Computed values

revPBE+D3 gives layered lithium cobalt oxide an enthalpy of formation of -1.50 eV/atom. Experimentally, LiCoO2 (R-3m) has a formation enthalpy of -679.6 kJ/mol (powder, 300 K).
r2SCAN gives Zr2V2Rh [I4/mmm] an enthalpy of formation of -0.33 eV/atom.
r²SCAN+rVV10 gives Ba3InSe4Br [I4/mcm] an enthalpy of formation of -1.99 eV/atom.
rev-vdW-DF2 predicts that BiTaS4 [C2/m] has an enthalpy of formation of -0.75 eV/atom.
r2SCAN gives Li5CoN2Br [P4/mmm] an enthalpy of formation of -0.70 eV/atom.
r²SCAN+rVV10 predicts that CaLa5Bi6 [C2/m] has an enthalpy of formation of -1.21 eV/atom.
PBEsol predicts that YTiNO2 [I212121] has an enthalpy of formation of -2.82 eV/atom.
r2SCAN predicts that Ba5Sc6O14 [Cmc21] has an enthalpy of formation of -3.36 eV/atom.
r2SCAN gives LaFeCN [P4/nmm] an enthalpy of formation of -0.55 eV/atom.
r2SCAN gives Nb6VFe [I4/mmm] an enthalpy of formation of 0.05 eV/atom.
r2SCAN predicts that Rb4B9Se9 [P-1] has an enthalpy of formation of -0.69 eV/atom.
r2SCAN gives MoNiPt14 [P4/mmm] an enthalpy of formation of -0.12 eV/atom.